Simulation summary

With r2SCAN+rVV10 shifted to the HSE06 gap, we obtain for As2Cs3CuNa2 (P6_3/mmc) a calculated E_onset − E_g of 0.61 eV, a threshold energy for direct absorption of 10 per micrometer of 1.97 eV, an absorption coefficient at 589 nm from direct transitions of 19 per μm and a maximum theoretical PV efficiency for a 0.5-micrometer-thick absorber (direct absorption only) of 19.5 %.
With DFT-r2SCAN, we obtain for In2O3 (C2/m) (+3% uniaxial strain along [100], other dimensions held) an E(ε) − E(0) of 6.555 meV/atom and a uniaxial stress (tension positive) of 5.282 GPa.
With r2SCAN with HSE06 band edges, we obtain for a Mo3Ge/Si (111) Schottky junction an n-type Schottky barrier height of 0.35 eV and a p-type Schottky barrier height of 0.76 eV.
With DFT-r2SCAN, we obtain for Ga2Mg2O5 (C2/m) a magnetization M of 0.00 μ_B/atom.
Calculations on ordered Ba0.5Ca0.5Rh2 (F-43m) with DFT-r2SCAN yield a plasma frequency of 4.32 eV, a root-mean-square Fermi velocity of 4.05 ×10⁵ m/s, a figure of merit ρ_0λ of 13.2 ×10⁻¹⁶ Ω m² and a current spin polarisation P of 33 %.
With DFT-r2SCAN, we obtain for Al20Cr2La (Fd-3m) a plasma frequency of 2.93 eV, a root-mean-square Fermi velocity of 3.69 ×10⁵ m/s, a figure of merit ρ_0λ of 23.8 ×10⁻¹⁶ Ω m² and a current spin polarisation P of -11 %.
With PBE+D3, we obtain for 1T-vanadium diselenide an atomic volume of 18.8 Å^3/atom.
Calculations on Cs4Au2PBi (Amm2) with optB88-vdW yield a ΔH_f of -0.55 eV atom⁻¹.
Calculations on AgAu6Ga (P4/mmm) with DFT-r2SCAN yield a shortest Au–Au distance of 2.87 angstrom, a shortest Au–Ga bond length of 2.87 angstrom and a shortest Ag–Au bond length of 2.91 angstrom.
Calculations on MgTi3C (Pm-3m) with DFT-r2SCAN yield a calculated band-gap energy of 0.00 eV.
With DFT-r2SCAN, we obtain for Ba2N5NbW (Cmc2_1) a bandgap pressure coefficient α_P of 9.1 meV/GPa, a calculated band-gap deformation potential dE_g/d ln V of -0.80 eV, a calculated direct-gap volume deformation potential a_V of 0.46 eV and a K of 88.1 GPa.
Calculations on Ca13Nb3O36Si8 (P1) with r2SCAN shifted to the HSE06 gap yield a calculated E_onset − E_g of 0.01 eV, a threshold energy for direct absorption of 10 per micrometer of 6.21 eV, an absorption coefficient at 589 nm from direct transitions of 0.77 per μm and a maximum theoretical PV efficiency for a 0.5-micrometer-thick absorber (direct absorption only) of 4.2 %.
Calculations on ordered Mo0.5W0.5O2 (P4/mmm) with SevenNet-l3i5 (machine-learned potential) yield an atomic volume of 10.9 Å^3/atom.
Calculations on NiO5Sr3 (P4/mmm) with r2SCAN+U yield an atomic volume of 14.0 Å^3/atom.
With DFT-r2SCAN, we obtain for Bi4Pu2Zn (P-4m2) a magnetization M of 0.00 μ_B/atom.
With r2SCAN+rVV10, we obtain for Br2Cl2Ru (Cmmm) a convex hull distance ΔE_hull of 0.0 meV/atom, a cohesion energy of 3.04 eV atom⁻¹ and a calculated density of 4.40 g/cm3.
With DFT-r2SCAN, we obtain for Al3SiY4 (Imm2) an average QTAIM charge of Y of 1.46 e, an average QTAIM charge of Al of -1.11 e and an average QTAIM charge of Si of -2.52 e.
Calculations on a thin (0001)-oriented layer of InZr3 (around 10 angstroms thick, outermost indium swapped out for tin) with DFT-PBEsol yield an electronic density of states near the Fermi level (within about 0.2 eV) of 1.287 states/eV per atom.
With DFT-HSE06, we obtain for M-type lutetium tantalate (+1% isotropic strain within the (100) plane) an atomic volume of 12.1 Å^3/atom. In the lab, unstrained LuTaO4 (P2/c) shows a volume of 11.92 Å³/atom (diffraction).
Calculations on the (100) face of Ag3Zr2 (P4/nmm) (3.5 Å thin film) with r2SCAN+D3(BJ)-ATM yield a work function Φ of 3.74 eV.
With r2SCAN+SOC, we obtain for AgCl6NaPb2 (R3) a spin-orbit-induced spin splitting in the valence band of 31 meV, an energy separation of the spin-split conduction bands of 260 meV and a spin-splitting strength α in the conduction band of 0.89 eV Å.
Calculations on Be4O7Te (F-43m) (for T = 300 K) with DFT-r2SCAN yield a cubic-to-harmonic force ratio in percent at classical thermal displacements of 13, a four-phonon share of heat-carrying phonon scattering in per cent of 3 and a wave-like tunneling share of κ_L in percent of 1.
Calculations on Pu2Rb3S6U (C2/m) with r2SCAN+rVV10 yield a 5f orbital population per Pu atom (occupied states) of 5.4, a centre of gravity of the occupied Pu 5f states with respect to the top of the valence band of -1.08 eV, a 3p orbital population per S atom (occupied states) of 4.7 and a centre of gravity of the occupied S 3p states with respect to the top of the valence band of -3.50 eV.
Calculations on In2O(PO4) (P-1) (at 300 K) with DFT-r2SCAN yield a lattice heat conductivity of 3.8 W/m·K, a phonon thermal conductivity of the isotopically pure crystal of 3.8 W/m·K, a κ_L at 100 nm grain size of 2.7 W/m·K, a lattice thermal diffusivity of 1.6 mm²/s, a C_V of 2.34 MJ/(m³ K) and a specific-heat-weighted anharmonic phonon linewidth in percent of frequency of 2.1.